Calculated properties

periclase (magnesium oxide) by PBEsol → lattice constant a 4.210 Å, density 3.588 g/cm³, mean distance to the nearest neighbour 2.105 Å; vs measured: a = 4.2 Å (periclase, fully sintered), density 3.6 g/cm³ (periclase, 298 K)
A-lanthanum oxide, substitutional nitrogen impurity at the oxygen site (4-fold site), 1/18 substitution by PBEsol → lattice constant a 3.911 Å, lattice constant c 6.028 Å, mean distance from the doped site to its 4 nearest neighbours 2.400 Å, change in volume per atom 0.213 %
O3-NaScO2, biaxial ε∥ = +1%, (0001) plane by PBEsol → lattice constant a 3.178 Å, lattice constant c 16.17 Å, density 3.522 g/cm³, mean distance to the nearest neighbour 2.209 Å, shortest distance from O to its first shell of neighbours 2.133 Å, longest distance from O to its first shell of neighbours 2.133 Å; vs measured: unstrained NaScO2 (R-3m): a = 3.166, c = 16.27 Å (diffraction)
gallium aluminum nitride (GaAlN2) in #123 by PBEsol → lattice constant a 2.927 Å, lattice constant c 4.143 Å, density 5.834 g/cm³, mean distance to the nearest neighbour 2.070 Å, shortest distance from Al to its first shell of neighbours 2.070 Å, longest distance from Al to its first shell of neighbours 2.071 Å
GeSi3 in #160 by PBEsol → lattice constant a 3.880 Å, lattice constant c 18.99 Å, density 3.156 g/cm³, mean distance to the nearest neighbour 2.362 Å, shortest distance between two atoms other than H 2.349 Å
NaCl-type calcium selenide by PBEsol → lattice constant a 5.867 Å, density 3.915 g/cm³, mean distance to the nearest neighbour 2.934 Å, shortest distance from Ca to its first shell of neighbours 2.934 Å, longest distance from Ca to its first shell of neighbours 2.934 Å; vs measured: a = 5.91 Å (rocksalt), density 3.8 g/cm³ (cubic, 298 K)
dhcp silver, biaxial ε∥ = -4.5%, (0001) plane by PBEsol → lattice constant a 2.725 Å, lattice constant c 9.764 Å, density 11.41 g/cm³, mean distance to the nearest neighbour 2.725 Å, shortest distance from Ag to its first shell of neighbours 2.725 Å, longest distance from Ag to its first shell of neighbours 2.904 Å; vs measured: unstrained Ag (P63/mmc): a = 2.886, c = 10 Å (diffraction); unstrained Ag (cubic close-packed, Fm-3m): density 10.5 g/cm³
Ti2CGe MAX phase in #194, biaxial ε∥ = +2%, (0001) plane by PBEsol → lattice constant a 3.114 Å, lattice constant c 12.72 Å, density 5.606 g/cm³, mean distance to the nearest neighbour 2.275 Å, shortest distance from C to its first shell of neighbours 2.124 Å, longest distance from C to its first shell of neighbours 2.124 Å; vs measured: unstrained Ti2CGe (H-phase, P63/mmc): a = 3.079, c = 12.93 Å (X-ray diffraction); unstrained Ti2CGe (P63/mmc): density 5.68 g/cm³ (theoretical density from lattice parameters)
palladium cobalt silicide (PdCoSi4) in #123, substitutional copper impurity at the cobalt site, doped with 12.5% copper by PBE → lattice constant a 3.859 Å, lattice constant c 5.850 Å, mean distance from the doped site to its 8 nearest neighbours 2.419 Å, change in volume per atom 0.832 %
Ti in P6/mmm, -1% uniaxial strain along [1-100] by PBEsol → lattice constant a 4.485 Å, lattice constant c 2.804 Å, density 4.849 g/cm³, mean distance to the nearest neighbour 2.652 Å, shortest distance from Ti to its first shell of neighbours 2.575 Å, longest distance from Ti to its first shell of neighbours 2.959 Å; vs measured: unstrained Ti (P63/mmc): density 4.5 g/cm³ (298 K); unstrained Ti (ω, P6/mmm): a = 4.63, c = 2.81 Å
Sc2Ga3AlN6 in P3m1, Ca substituting for Sc (site 1 of 2), 16.7% Ca by PBEsol → lattice constant a 3.059 Å, lattice constant c 14.79 Å, mean distance from the doped site to its 6 nearest neighbours 2.299 Å, change in volume per atom 1.689 %
cubic potassium antimonide by PBEsol → lattice constant a 8.398 Å, density 2.681 g/cm³, mean distance to the nearest neighbour 3.636 Å; vs measured: a = 8.49 Å, density 2.59 g/cm³ (cubic, BiF3 type, X-ray density)
potassium tetrabromopalladate(II) in #123, +3% axial strain in the [001] direction by r2SCAN → lattice constant a 7.405 Å, lattice constant c 4.423 Å, density 3.452 g/cm³, mean distance to the nearest neighbour 2.736 Å, shortest distance from Br to its first shell of neighbours 2.458 Å, longest distance from Br to its first shell of neighbours 2.458 Å; vs measured: unstrained K2PdBr4 (P4/mmm): a = 7.409, c = 4.309 Å (diffraction), density 3.559 g/cm³
face-centered cubic ruthenium by PBEsol → lattice constant a 3.768 Å, mean distance to the nearest neighbour 2.665 Å, mean distance from Ru to its 12 nearest neighbours 2.665 Å
zirconium titanate in #65, +0.75% axial strain in the [001] direction by PBE → lattice constant a 6.687 Å, lattice constant b 6.766 Å, lattice constant c 3.156 Å, density 4.723 g/cm³, mean distance to the nearest neighbour 2.007 Å, shortest distance from Ti to its first shell of neighbours 1.973 Å; vs measured: unstrained ZrTiO4 (orthorhombic, Pbcn): density 5.15 g/cm³ (theoretical density from unit cell)
B2 CuZn, biaxial ε∥ = -1%, (111) plane by PBEsol → lattice constant a 2.895 Å, density 8.822 g/cm³, mean distance to the nearest neighbour 2.498 Å, shortest distance from Cu to its first shell of neighbours 2.498 Å, longest distance from Cu to its first shell of neighbours 2.535 Å, strain normal to the (111) plane 0.644 %; vs measured: unstrained CuZn (zhanghengite, Pm-3m): density 8.32 g/cm³ (calculated from X-ray cell); unstrained CuZn (β' (B2), Pm-3m): a = 2.959 Å (stable below about 450 °C)
hafnium tin oxide (HfSnO4) in #65 by PBE → lattice constant a 6.858 Å, lattice constant b 6.910 Å, lattice constant c 3.228 Å, density 7.843 g/cm³, mean distance to the nearest neighbour 2.096 Å, shortest distance between two atoms 2.093 Å
rock-salt CaO in Fm-3m, at 5 GPa by PBEsol → lattice constant a 4.706 Å, density 3.574 g/cm³, mean distance to the nearest neighbour 2.353 Å, shortest distance from O to its first shell of neighbours 2.353 Å, longest distance from O to its first shell of neighbours 2.353 Å, change in volume -3.870 %; vs measured: CaO (Fm-3m) at ambient pressure: a = 4.811 Å; CaO (cubic, Fm-3m) at ambient pressure: density 3300 kg/m³ (293 K)
ZrSeTe in #156 by PBE+D3(BJ) → lattice constant a 3.801 Å, lattice constant c 6.347 Å, density 6.228 g/cm³, mean distance to the nearest neighbour 2.749 Å, mean spacing of the layers 6.347 Å
β-cristobalite SiO2 in I-42d by PBEsol → lattice constant a 5.002 Å, lattice constant c 7.352 Å, density 2.169 g/cm³, mean distance to the nearest neighbour 1.621 Å, shortest distance from O to its first shell of neighbours 1.621 Å, longest distance from O to its first shell of neighbours 1.621 Å; vs measured: a = 5.07, c = 7.17 Å (β-cristobalite); SiO2 (phase not stated): density 2.65 g/cm³ (crystalline)
half-Heusler DyNiSb by PBEsol → lattice constant a 6.272 Å, density 9.234 g/cm³, mean distance to the nearest neighbour 2.716 Å; vs measured: a = 6.298 Å (MgAgAs type (half-Heusler))
GaAl3P2As2 in #115 by PBEsol → lattice constant a 3.938 Å, lattice constant c 11.13 Å, density 3.486 g/cm³, mean distance to the nearest neighbour 2.404 Å
intermetallic NiCu2 in #12 by PBE → lattice constant a 11.04 Å, lattice constant b 2.534 Å, lattice constant c 5.088 Å, density 8.914 g/cm³, mean distance to the nearest neighbour 2.514 Å, β of the conventional cell 103.5 °
antifluorite Li2Te in Fm-3m by PBEsol → lattice constant a 6.453 Å, density 3.497 g/cm³, mean distance to the nearest neighbour 2.794 Å, shortest distance from Te to its first shell of neighbours 2.794 Å, longest distance from Te to its first shell of neighbours 2.794 Å; vs measured: a = 6.5 Å (fluorite, X-ray diffraction), density 3.39 g/cm³ (fluorite, X-ray)
Ti2AlC MAX phase in P63/mmc, -2% biaxial strain in the (0001) plane by PBEsol → lattice constant a 2.977 Å, lattice constant c 13.76 Å, density 4.237 g/cm³, mean distance to the nearest neighbour 2.267 Å, shortest distance from Ti to its first shell of neighbours 2.070 Å, longest distance from Ti to its first shell of neighbours 2.070 Å; vs measured: unstrained Ti2AlC (211 MAX phase, P63/mmc): density 4.1 g/cm³; unstrained Ti2AlC (Cr2AlC type, P63/mmc): a = 3.04 Å
FeB-type TiSi in Pnma by PBEsol → lattice constant a 6.455 Å, lattice constant b 3.621 Å, lattice constant c 4.963 Å, density 4.349 g/cm³, mean distance to the nearest neighbour 2.467 Å; vs measured: a = 6.55, b = 3.64, c = 4.99 Å (published cell of synthetic TiSi, on the paper's own axes), density 4.21 g/cm³ (X-ray)
lithium aluminate in #160, external pressure of 4.5 GPa by PBE → lattice constant a 2.814 Å, lattice constant c 15.31 Å, density 3.127 g/cm³, mean distance to the nearest neighbour 1.874 Å, mean distance from the Li site to its 4 nearest neighbours 1.980 Å; vs measured: LiAlO2 (phase not stated) at ambient pressure: density 2.554 g/cm³